Simulation summary

r2SCAN with HSE06 band edges predicts that N_{O} in NaZnPO4 (P21/c) (Wyckoff 4e, fractional coordinates (0.31, 0.64, 0.09), defect formation energy minimized over allowed chemical potentials) has a ΔHf (EF = E_VBM + Eg/2) of 2.39 eV. r2SCAN gives Ba3La2Ti2Nb2O15 (P-3m1) a mean Bader effective charge QB of Ba of 1.60 e, a mean Bader effective charge QB of La of 2.20 e, a mean Bader effective charge QB of Ti of 2.34 e, a mean Bader effective charge QB of Nb of 2.79 e and a mean Bader effective charge QB of O of -1.30 e. PBEsol predicts that orthorhombic YInO3 (shear strain of +1.5% between the [001] and [010] directions) has a static εr of 39. In experiments on unstrained YInO3 (P63cm), the static permittivity is 10 (295 K, impedance spectroscopy). r2SCAN gives Sc3Rh5Si2 (P4/mbm) a shortest Rh–Si bond length of 2.35 Å, a shortest Sc–Si bond length of 2.72 Å and a shortest Sc–Rh bond length of 2.75 Å. HSE06 predicts that Mo_{Hf} (next to 6 N) in HfNbCN (P3m1) (doped with 25% molybdenum) has a D(E) averaged from about 0.4 eV below to about 0.4 eV above EF of 0.310 states/eV per atom. r2SCAN gives the Ca5Si3/Si(110) contact, with B segregated at the interface an areal energy density of the interface of 0.58 J/m². PET-MAD-S 1.6 (machine-learned potential) gives Ag_{Cu} in ordered CuIn0.5Ga0.5S2 (I-42m) (1 of 8 replaced) a substitution energy E_sub of 0.5 eV. r2SCAN gives KAcO2 (R-3m) an E_hull of 0.0 meV/atom, an E_coh of 5.29 eV per atom, a calculated density of 6.14 g/cm3 and a formation energy with SOC of -2.774 eV per atom. r2SCAN with HSE06 band edges predicts that Se_{P} in tetragonal CdP2 (8b (0.02 0.02 0.63), allowed μi giving the lowest defect E_form) (remark: further charges may be stable) has a ΔHf (EF = E_VBM + Eg/2) of 1.47 eV. r2SCAN+U gives NiNb2O6 (P1) a shortest Nb–O bond length of 1.87 Å and a shortest Ni–O bond length of 2.02 Å. r2SCAN with HSE06 band edges gives O vacancy in Bi2TeO6 (P21/c) (site 4e at 0.14 0.09 0.22, in equilibrium with the phases into which the crystal would decompose) (remark: further charges may be stable) an E_form at the VBM (q = +2) of -1.77 eV, an E_form at the VBM (q = +1) of 0.56 eV and an E_form at the VBM (q = 0) of 2.60 eV. r2SCAN+rVV10, against HSE06's band edges gives Te_{I} in CsZn3I7 (P3m1) a dopant acceptor level above the VBM of 0.86 eV and a deepest defect transition level, from the nearer of the VBM and CBM of 0.86 eV. r2SCAN+rVV10 predicts that Fm-3m NaCl(110)/P-43m Cu3VSe4(110), fit 2 has a work of separation per unit area of 0.622 J/m², a d_min (film–substrate) of 2.21 Å and a dipole potential step across the interface of -0.394 eV. r2SCAN predicts that YSc2Ni4Si4 (Immm) has an elastic shear modulus of 101 GPa, a Young's modulus (Y) of 245 GPa, a Poisson's ratio ν of 0.22, a calculated density of 5.43 g/cm3, a bulk modulus of 145 GPa and a universal anisotropic index of 0.09. r2SCAN+U gives ScTi2VO6 (P1) an elastic constant C11 of 306 GPa, an elastic constant C12 of 157 GPa, an elastic constant C13 of 133 GPa, an elastic constant C22 of 327 GPa, an elastic constant C23 of 131 GPa and an elastic constant C33 of 264 GPa. r2SCAN predicts that La3Mg2Pt3In (Amm2) (remark: metallic, and in good metals electrons carry most of the heat) has a Pugh ratio (K/G) of 2.81, a longitudinal sound velocity of 3.63 km/s, a sound velocity vT (shear mode) of 1.78 km/s, an average elastic wave velocity vm of 2.00 km/s, a TD of 208 K and a theoretical minimum κL of 0.49 W/(m·K). r2SCAN gives WMoSi2 (P21/m) a ⟨dNN⟩ (Mo site, 7-fold coordination) of 2.565 Å. r2SCAN+U predicts that Ca2V3O8 (C2/m) has an elastic shear modulus of 58 GPa and a Young's modulus (Y) of 151 GPa. r2SCAN+rVV10 predicts that C8H8N2S (P-1) has an elastic constant C44 of 4.5 GPa, an elastic constant C55 of 9.9 GPa, an elastic constant C66 of 10.3 GPa, an elastic constant C14 of 0.4 GPa, an elastic constant C15 of 1.1 GPa and an elastic constant C16 of -8.5 GPa. r2SCAN predicts that the interchange of one Ge atom and one Ru atom in LaRu2Ge2 (I4/mmm) (charge: 0) has an antisite pair formation energy (nearby sites) of 3.48 eV. r2SCAN predicts that Y3NbO7 (P-1) has a frequency of the strongest IR mode of 388 1/cm, a maximum IR mode intensity of 1124 km/mol, a total infrared absorption intensity of 13836 km/mol and a frequency of the highest polar LO mode of 752 1/cm. r2SCAN predicts that Zr4Ir3 (R-3m) has a reflectivity for light of wavelength 450 nm of 40 %, a reflectivity for light of wavelength 550 nm of 48 %, a reflectivity for light of wavelength 633 nm of 52 % and a reflectivity for light of wavelength 650 nm of 52 %. Boltzmann equation in r2SCAN+rVV10 gives PoSe2 (P-3m1) (temperature: 300) a κl,avg (300 K, phonon BTE, r2SCAN) of 4.71 W/(m·K), a lowest directional κL at 300 K (r2SCAN, phonon BTE) of 1.53 W/(m·K), an anisotropy factor κ_lat(max)/κ_lat(min) at T = 300 K from the BTE with the r2SCAN meta-GGA of 4.11, an average frequency-normalised phonon linewidth at 300 K (Boltzmann transport, r2SCAN) of 2.34 % and an off-diagonal fraction κOD/κL at 300 K (BTE, r2SCAN) of 1.62 %. r2SCAN+rVV10 gives Cs2TeI2Br4 (I4/mmm) a main component Vzz of the EFG tensor at I of 59.0 ×10²¹ V/m², a (Vxx − Vyy)/Vzz at the I site of 0.00, an I quadrupolar coupling constant CQ (absolute value) of 982 MHz, a highest ν_NQR(I) of 295 MHz, a main component Vzz of the EFG tensor at Br of 37.3 ×10²¹ V/m² and a (Vxx − Vyy)/Vzz at the Br site of 0.05. r2SCAN predicts that PdSnF6 (R-3) has an elastic shear modulus of 20.4 GPa, a Young's modulus (Y) of 48.6 GPa, a Poisson's ratio ν of 0.19, a calculated density of 4.99 g/cm3, a bulk modulus of 23.6 GPa and a universal anisotropic index of 4.8. r2SCAN+U predicts that Mg6CoVO8 (P4/mmm) has a ΔEf of -2.7 eV per atom. HSE06 predicts that CaAg(SeO3)2 (C2/c) has a theoretical band gap of 2.2 eV. r2SCAN+rVV10 gives SiS2 (P21/c) a single-layer thickness (outermost atoms, center to center) of 3.13 Å, a basal spacing of the crystal of 6.01 Å and a distance of closest approach between atoms of different layers of 3.76 Å. MACE-MPA-0 (machine-learned potential) predicts that NbMoAgAl5 (Pmm2) has an atomic volume of 15 Å3/atom. r2SCAN gives Cu3Se2 (R3m) an Im ε_inter at ħω = 0.5 eV of 20, an Im ε_inter at ħω = 0.75 eV of 13, an Im ε_inter at ħω = 1 eV of 4.5, an Im ε_inter at ħω = 1.25 eV of 2.5, an Im ε_inter at ħω = 1.5 eV of 1.3 and an Im ε_inter at ħω = 2 eV of 1.9. r2SCAN predicts that LaFeSi2 (Cmcm) has a magnetization M of 0.0 Bohr magnetons per atom. HISS gives ordered In0.75Ga0.25Se (R3m) (+3% biaxial strain parallel to (0001), zero out-of-plane strain) a theoretical band gap of 1.0 eV.